Crystal  Symmetry  System  measured  Theory  Result
AgCuAl  F-43m  -  -  DFT-PBEsol  wavenumber of the lowest-lying optical phonon at the Brillouin zone centre (negative if imaginary) 173.8 cm^-1; mean linear thermal expansivity at room temperature 14.48 ×10⁻⁶ K⁻¹; average Grüneisen parameter at room temperature 1.819; C_P(T = 300 K) 73.14 J/(mol K); entropy at 298.15 K 109.17 J/(mol K)
SrPd2Si2  I4/mmm  -  -  DFT-PBEsol  wavenumber of the lowest-lying optical phonon at the Brillouin zone centre (negative if imaginary) 104.2 cm^-1; mean linear thermal expansivity at room temperature 13.64 ×10⁻⁶ K⁻¹; average Grüneisen parameter at room temperature 1.945; C_P(T = 300 K) 120.70 J/(mol K); entropy at 298.15 K 165.95 J/(mol K)
FeSi-type RuSi  P213  -  -  PET-OMAD-S (machine-learned potential)  wavenumber of the lowest-lying optical phonon at the Brillouin zone centre (negative if imaginary) 138.1 cm^-1; mean linear thermal expansivity at room temperature 5.650 ×10⁻⁶ K⁻¹; average Grüneisen parameter at room temperature 1.213; C_P(T = 300 K) 43.88 J/(mol K); entropy at 298.15 K 48.24 J/(mol K)
full-Heusler LiIrGa2  -  external pressure of 12 GPa  -  DFT-PBEsol  wavenumber of the lowest-lying optical phonon at the Brillouin zone centre (negative if imaginary) 183.1 cm^-1; mean linear thermal expansivity at room temperature 8.407 ×10⁻⁶ K⁻¹; average Grüneisen parameter at room temperature 1.687; C_P(T = 300 K) 90.96 J/(mol K); entropy at 298.15 K 120.36 J/(mol K)
cubic BaF2  Fm-3m  at 12 GPa  BaF2 (Fm-3m) at ambient pressure: heat capacity = 71.19 J/(mol K) (298.15 K, evaluated compilation), standard entropy = 96.7 J/(mol K) (298.15 K); BaF2 (fluorite, Fm-3m) at ambient pressure: Grüneisen parameter = 1.797 (298 K)  DFT-PBEsol  wavenumber of the lowest-lying optical phonon at the Brillouin zone centre (negative if imaginary) 254.5 cm^-1; mean linear thermal expansivity at room temperature 7.278 ×10⁻⁶ K⁻¹; average Grüneisen parameter at room temperature 1.143; C_P(T = 300 K) 67.44 J/(mol K); entropy at 298.15 K 82.14 J/(mol K)
BaCd2Sb2  P-3m1  -  -  DFT-PBEsol  wavenumber of the lowest-lying optical phonon at the Brillouin zone centre (negative if imaginary) 38.97 cm^-1; mean linear thermal expansivity at room temperature 13.19 ×10⁻⁶ K⁻¹; average Grüneisen parameter at room temperature 1.261; C_P(T = 300 K) 124.35 J/(mol K); entropy at 298.15 K 244.55 J/(mol K)
NbAs (niobium arsenide)  I4_1md  external pressure of 5 GPa  NbAs (Weyl semimetal phase, I41md) at ambient pressure: heat capacity = 46.08 J/(mol K) (single crystal, 300 K, thermal relaxation calorimetry)  DFT-PBEsol  wavenumber of the lowest-lying optical phonon at the Brillouin zone centre (negative if imaginary) 154.7 cm^-1; mean linear thermal expansivity at room temperature 5.450 ×10⁻⁶ K⁻¹; average Grüneisen parameter at room temperature 1.435; C_P(T = 300 K) 45.52 J/(mol K); entropy at 298.15 K 51.84 J/(mol K)
Rb2PdC2  P-3m1  -  -  DFT-PBEsol  wavenumber of the lowest-lying optical phonon at the Brillouin zone centre (negative if imaginary) 37.22 cm^-1; mean linear thermal expansivity at room temperature 21.35 ×10⁻⁶ K⁻¹; CTE perpendicular to c at room temperature 36.37 ×10⁻⁶ K⁻¹; linear thermal expansion coefficient parallel to the c axis at room temperature -8.697 ×10⁻⁶ K⁻¹; average Grüneisen parameter at room temperature 1.216; C_P(T = 300 K) 107.85 J/(mol K)
tetragonal PbTiO3  P4mm  at 5 GPa  PbTiO3 (P4mm) at ambient pressure: linear thermal expansion coefficient = -4.5 10⁻⁶/K (298 to 623 K), heat capacity = 104.4 J/(mol K) (298 K); PbTiO3 (macedonite, P4mm) at ambient pressure: standard entropy = 111.9 J/(mol K) (298.15 K)  DFT-PBEsol  wavenumber of the lowest-lying optical phonon at the Brillouin zone centre (negative if imaginary) 60.90 cm^-1; mean linear thermal expansivity at room temperature 2.058 ×10⁻⁶ K⁻¹; average Grüneisen parameter at room temperature 0.309; C_P(T = 300 K) 101.35 J/(mol K); entropy at 298.15 K 123.20 J/(mol K)
AlH3  R-3c  -  heat capacity = 40.2 J/(mol K) (single crystal, 298 K)  PET-OMAD-S (machine-learned potential)  wavenumber of the lowest-lying optical phonon at the Brillouin zone centre (negative if imaginary) 273.5 cm^-1; mean linear thermal expansivity at room temperature 7.380 ×10⁻⁶ K⁻¹; CTE perpendicular to c at room temperature -18.80 ×10⁻⁶ K⁻¹; linear thermal expansion coefficient parallel to the c axis at room temperature 59.73 ×10⁻⁶ K⁻¹; average Grüneisen parameter at room temperature 0.334; C_P(T = 300 K) 41.20 J/(mol K)
D022 niobium trialuminide (NbAl3)  -  -  -  DFT-PBEsol  wavenumber of the lowest-lying optical phonon at the Brillouin zone centre (negative if imaginary) 174.4 cm^-1; mean linear thermal expansivity at room temperature 8.718 ×10⁻⁶ K⁻¹; CTE perpendicular to c at room temperature 8.162 ×10⁻⁶ K⁻¹; linear thermal expansion coefficient parallel to the c axis at room temperature 9.830 ×10⁻⁶ K⁻¹; average Grüneisen parameter at room temperature 1.509; C_P(T = 300 K) 88.48 J/(mol K)
SrMg2Sb2  P-3m1  -  -  PET-OMAD-S (machine-learned potential)  wavenumber of the lowest-lying optical phonon at the Brillouin zone centre (negative if imaginary) 75.05 cm^-1; mean linear thermal expansivity at room temperature 16.81 ×10⁻⁶ K⁻¹; CTE perpendicular to c at room temperature 9.162 ×10⁻⁶ K⁻¹; linear thermal expansion coefficient parallel to the c axis at room temperature 32.09 ×10⁻⁶ K⁻¹; average Grüneisen parameter at room temperature 1.430; C_P(T = 300 K) 121.60 J/(mol K)
zircon lutetium orthovanadate (LuVO4)  -  -  linear thermal expansion coefficient = 6.34 10⁻⁶/K (zircon, 298 to 1273 K, average over axes, high-temperature XRD)  DFT-PBEsol  wavenumber of the lowest-lying optical phonon at the Brillouin zone centre (negative if imaginary) 89.90 cm^-1; mean linear thermal expansivity at room temperature 3.868 ×10⁻⁶ K⁻¹; average Grüneisen parameter at room temperature 0.694; C_P(T = 300 K) 112.20 J/(mol K); entropy at 298.15 K 122.40 J/(mol K)
NbTaMo2  Fm-3m  -  -  DFT-PBEsol  wavenumber of the lowest-lying optical phonon at the Brillouin zone centre (negative if imaginary) 188.7 cm^-1; mean linear thermal expansivity at room temperature 5.481 ×10⁻⁶ K⁻¹; average Grüneisen parameter at room temperature 1.649; C_P(T = 300 K) 95.80 J/(mol K); entropy at 298.15 K 121.68 J/(mol K)
In3AlP4  P-4m2  -  -  PET-OMAD-S (machine-learned potential)  wavenumber of the lowest-lying optical phonon at the Brillouin zone centre (negative if imaginary) 60.31 cm^-1; mean linear thermal expansivity at room temperature 4.731 ×10⁻⁶ K⁻¹; average Grüneisen parameter at room temperature 0.646; C_P(T = 300 K) 178.00 J/(mol K); entropy at 298.15 K 236.96 J/(mol K)
NbWMo2  Fm-3m  -  -  PET-OMAD-S (machine-learned potential)  wavenumber of the lowest-lying optical phonon at the Brillouin zone centre (negative if imaginary) 179.9 cm^-1; mean linear thermal expansivity at room temperature 5.249 ×10⁻⁶ K⁻¹; average Grüneisen parameter at room temperature 1.576; C_P(T = 300 K) 93.80 J/(mol K); entropy at 298.15 K 118.84 J/(mol K)
A15 Zr3Sn  -  -  -  DFT-PBEsol  wavenumber of the lowest-lying optical phonon at the Brillouin zone centre (negative if imaginary) 91.45 cm^-1; mean linear thermal expansivity at room temperature 9.125 ×10⁻⁶ K⁻¹; average Grüneisen parameter at room temperature 1.583; C_P(T = 300 K) 101.32 J/(mol K); entropy at 298.15 K 155.44 J/(mol K)
CdHgS2  R3m  -  -  DFT-PBEsol  wavenumber of the lowest-lying optical phonon at the Brillouin zone centre (negative if imaginary) 30.39 cm^-1; mean linear thermal expansivity at room temperature 3.541 ×10⁻⁶ K⁻¹; average Grüneisen parameter at room temperature 0.419; C_P(T = 300 K) 93.40 J/(mol K); entropy at 298.15 K 159.12 J/(mol K)
cubic ruthenium diselenide (RuSe2)  -  external pressure of 1.5 GPa  RuSe2 (Pa-3) at ambient pressure: linear thermal expansion coefficient = 8.87 10⁻⁶/K (powder, 298 K, X-ray diffraction); RuSe2 (pyrite type, Pa-3) at ambient pressure: heat capacity = 72.2 J/(mol K) (298 K), standard entropy = 81.6 J/(mol K) (298 K)  PET-OMAD-S (machine-learned potential)  wavenumber of the lowest-lying optical phonon at the Brillouin zone centre (negative if imaginary) 132.9 cm^-1; mean linear thermal expansivity at room temperature 7.869 ×10⁻⁶ K⁻¹; average Grüneisen parameter at room temperature 1.623; C_P(T = 300 K) 69.30 J/(mol K); entropy at 298.15 K 80.70 J/(mol K)
ScCo2Si2  I4/mmm  -  -  DFT-PBEsol  wavenumber of the lowest-lying optical phonon at the Brillouin zone centre (negative if imaginary) 196.8 cm^-1; mean linear thermal expansivity at room temperature 7.962 ×10⁻⁶ K⁻¹; average Grüneisen parameter at room temperature 1.517; C_P(T = 300 K) 108.75 J/(mol K); entropy at 298.15 K 111.35 J/(mol K)
CdZnS2  P3m1  -  -  PET-OMAD-S (machine-learned potential)  wavenumber of the lowest-lying optical phonon at the Brillouin zone centre (negative if imaginary) 53.32 cm^-1; mean linear thermal expansivity at room temperature 5.395 ×10⁻⁶ K⁻¹; CTE perpendicular to c at room temperature 5.729 ×10⁻⁶ K⁻¹; linear thermal expansion coefficient parallel to the c axis at room temperature 4.726 ×10⁻⁶ K⁻¹; average Grüneisen parameter at room temperature 0.611; C_P(T = 300 K) 91.88 J/(mol K)
In2PSb  P3m1  -  -  DFT-PBEsol  wavenumber of the lowest-lying optical phonon at the Brillouin zone centre (negative if imaginary) 32.52 cm^-1; mean linear thermal expansivity at room temperature 5.220 ×10⁻⁶ K⁻¹; CTE perpendicular to c at room temperature 5.584 ×10⁻⁶ K⁻¹; linear thermal expansion coefficient parallel to the c axis at room temperature 4.491 ×10⁻⁶ K⁻¹; average Grüneisen parameter at room temperature 0.609; C_P(T = 300 K) 94.68 J/(mol K)
Li2AuSn  F-43m  external pressure of 4 GPa  -  DFT-PBEsol  wavenumber of the lowest-lying optical phonon at the Brillouin zone centre (negative if imaginary) 132.8 cm^-1; mean linear thermal expansivity at room temperature 14.91 ×10⁻⁶ K⁻¹; average Grüneisen parameter at room temperature 1.617; C_P(T = 300 K) 92.00 J/(mol K); entropy at 298.15 K 127.56 J/(mol K)
LiRhIn2  Fm-3m  -  -  PET-OMAD-S (machine-learned potential)  wavenumber of the lowest-lying optical phonon at the Brillouin zone centre (negative if imaginary) 138.9 cm^-1; mean linear thermal expansivity at room temperature 15.09 ×10⁻⁶ K⁻¹; average Grüneisen parameter at room temperature 1.901; C_P(T = 300 K) 95.28 J/(mol K); entropy at 298.15 K 140.16 J/(mol K)
D022 titanium trialuminide (TiAl3)  -  external pressure of 1.5 GPa  TiAl3 (I4/mmm) at ambient pressure: linear thermal expansion coefficient = 13.5 10⁻⁶/K, linear thermal expansion coefficient = 14 10⁻⁶/K; TiAl3 (I4/mmm) at ambient pressure: heat capacity = 90.48 J/(mol K) (powder, 298.15 K, adiabatic calorimetry)  PET-OMAD-S (machine-learned potential)  wavenumber of the lowest-lying optical phonon at the Brillouin zone centre (negative if imaginary) 205.3 cm^-1; mean linear thermal expansivity at room temperature 12.18 ×10⁻⁶ K⁻¹; CTE perpendicular to c at room temperature 11.47 ×10⁻⁶ K⁻¹; linear thermal expansion coefficient parallel to the c axis at room temperature 13.60 ×10⁻⁶ K⁻¹; average Grüneisen parameter at room temperature 1.656; C_P(T = 300 K) 89.24 J/(mol K)
D022 TaAl3  I4/mmm  -  linear thermal expansion coefficient = 11.7 10⁻⁶/K  DFT-PBEsol  wavenumber of the lowest-lying optical phonon at the Brillouin zone centre (negative if imaginary) 162.8 cm^-1; mean linear thermal expansivity at room temperature 8.766 ×10⁻⁶ K⁻¹; CTE perpendicular to c at room temperature 8.394 ×10⁻⁶ K⁻¹; linear thermal expansion coefficient parallel to the c axis at room temperature 9.510 ×10⁻⁶ K⁻¹; average Grüneisen parameter at room temperature 1.560; C_P(T = 300 K) 89.28 J/(mol K)
AlB2-type zirconium diboride (ZrB2)  P6/mmm  -  linear thermal expansion coefficient = 5.9 10⁻⁶/K (300 to 1300 K), linear thermal expansion coefficient = 5.7 10⁻⁶/K (in the basal plane, 300 K, high-temperature X-ray powder diffraction), linear thermal expansion coefficient = 5.9 10⁻⁶/K (hexagonal, along c, 298 to 1273 K), heat capacity = 48.24 J/(mol K) (298.15 K, adiabatic calorimetry)  DFT-PBEsol  wavenumber of the lowest-lying optical phonon at the Brillouin zone centre (negative if imaginary) 461.9 cm^-1; mean linear thermal expansivity at room temperature 4.672 ×10⁻⁶ K⁻¹; CTE perpendicular to c at room temperature 4.063 ×10⁻⁶ K⁻¹; linear thermal expansion coefficient parallel to the c axis at room temperature 5.891 ×10⁻⁶ K⁻¹; average Grüneisen parameter at room temperature 1.333; C_P(T = 300 K) 48.21 J/(mol K)
TiRuRhAl  P4mm  -  -  DFT-PBEsol  wavenumber of the lowest-lying optical phonon at the Brillouin zone centre (negative if imaginary) 155.6 cm^-1; mean linear thermal expansivity at room temperature 7.278 ×10⁻⁶ K⁻¹; CTE perpendicular to c at room temperature 7.016 ×10⁻⁶ K⁻¹; linear thermal expansion coefficient parallel to the c axis at room temperature 7.801 ×10⁻⁶ K⁻¹; average Grüneisen parameter at room temperature 1.780; C_P(T = 300 K) 90.76 J/(mol K)
KHgAs  P6_3/mmc  -  -  DFT-PBEsol  wavenumber of the lowest-lying optical phonon at the Brillouin zone centre (negative if imaginary) 30.33 cm^-1; mean linear thermal expansivity at room temperature 25.06 ×10⁻⁶ K⁻¹; average Grüneisen parameter at room temperature 1.270; C_P(T = 300 K) 75.15 J/(mol K); entropy at 298.15 K 143.73 J/(mol K)
NiAs-type platinum monobismuthide (PtBi)  -  -  -  DFT-PBEsol  wavenumber of the lowest-lying optical phonon at the Brillouin zone centre (negative if imaginary) 69.92 cm^-1; mean linear thermal expansivity at room temperature 10.46 ×10⁻⁶ K⁻¹; CTE perpendicular to c at room temperature 12.65 ×10⁻⁶ K⁻¹; linear thermal expansion coefficient parallel to the c axis at room temperature 6.072 ×10⁻⁶ K⁻¹; average Grüneisen parameter at room temperature 2.099; C_P(T = 300 K) 50.66 J/(mol K)
wurtzite CdSe  P63mc  -  linear thermal expansion coefficient = 3.8 10⁻⁶/K (300 K), linear thermal expansion coefficient = 4.13 10⁻⁶/K (in the basal plane, 300 K, handbook value), linear thermal expansion coefficient = 2.76 10⁻⁶/K (wurtzite, along c, 300 K), heat capacity = 49.4 J/(mol K) (wurtzite, 300 K)  PET-OMAD-S (machine-learned potential)  wavenumber of the lowest-lying optical phonon at the Brillouin zone centre (negative if imaginary) 31.75 cm^-1; mean linear thermal expansivity at room temperature 4.075 ×10⁻⁶ K⁻¹; CTE perpendicular to c at room temperature 3.270 ×10⁻⁶ K⁻¹; linear thermal expansion coefficient parallel to the c axis at room temperature 5.686 ×10⁻⁶ K⁻¹; average Grüneisen parameter at room temperature 0.440; C_P(T = 300 K) 48.24 J/(mol K)
ε-titanium hydride (TiH2)  -  external pressure of 9 GPa  TiH2 (Fm-3m) at ambient pressure: linear thermal expansion coefficient = 12.53 10⁻⁶/K (powder, 303 to 673 K, in-situ EXAFS); TiH2 (I4/mmm) at ambient pressure: heat capacity = 30.3 J/(mol K) (298.15 K), standard entropy = 29.7 J/(mol K) (298.15 K)  PET-OMAD-S (machine-learned potential)  wavenumber of the lowest-lying optical phonon at the Brillouin zone centre (negative if imaginary) 1221 cm^-1; mean linear thermal expansivity at room temperature 5.777 ×10⁻⁶ K⁻¹; average Grüneisen parameter at room temperature 1.346; C_P(T = 300 K) 26.184 J/(mol K); entropy at 298.15 K 25.806 J/(mol K)